Q: What does r²SCAN give for NiFeLa2Si4 in Amm2?
A: The formation energy from the elements is -0.7 eV per atom.

Q: What does HSE give for Bi2Te3O10 in C2/c?
A: The formation energy from the elements is -1.0 eV per atom.

Task: estimate the r2SCAN+U result for szmikite (MnSO4·H2O).
Answer: formation energy from the elements -1.6 eV per atom
When it is measured, the formation enthalpy is -329 kcal/mol for MnSO4(H2O) (single crystal, 298 K, solution calorimetry).

Q: What does SCAN give for Ba4Ge3S9Cl2 in P63?
A: The formation energy from the elements is -1.6 eV per atom.

Q: What does r²SCAN give for Ti8Si in P-3m1?
A: The formation energy from the elements is -0.2 eV per atom.

Q: What does r²SCAN give for InKF4 in Cmcm?
A: The formation energy from the elements is -2.9 eV per atom.

Task: estimate the r2SCAN+rVV10 result for Th2YCs3Se6 in C2/m.
Answer: formation energy from the elements -1.9 eV per atom

Q: What does DFT-LDA give for Cs2Te in Pnma?
A: The formation energy from the elements is -1.2 eV per atom.
Experimentally, Cs2Te (Pnma) has a formation enthalpy of -363 kJ/mol (at 298.15 K, by solution calorimetry).

Q: What does MACE-MPA-0+D3(BJ) (machine-learned potential) give for Al4Ga3InAs8 in R3m?
A: The formation energy from the elements is -0.3 eV per atom.

Task: estimate the r²SCAN result for CoEuLaH6 in F-43m.
Answer: formation energy from the elements -0.6 eV per atom

Task: estimate the r2SCAN+rVV10 result for BeNO3F in R3.
Answer: formation energy from the elements -1.5 eV per atom

Q: What does r²SCAN give for MoCuO4 in Cmcm?
A: The formation energy from the elements is -1.6 eV per atom.
In the lab, MoCuO4 (P-1) shows a formation enthalpy of -225 kcal/mol, or -1.63 eV/atom (298 K).

Q: What does r²SCAN give for CoMn3 in P4/mmm?
A: The formation energy from the elements is -0.1 eV per atom.

Q: What does PET-OMAD-S (machine-learned potential) give for TaAu5 in C2/m?
A: The formation energy from the elements is 0.0 eV per atom.

Task: estimate the r2SCAN+rVV10 result for C18H20Li2O12 in P-1.
Answer: formation energy from the elements -0.6 eV per atom

Task: estimate the r²SCAN result for ZnSeO4 in I-4.
Answer: formation energy from the elements -1.0 eV per atom
When ZnSeO4 (phase not stated) is measured, the formation enthalpy is -674 kJ/mol.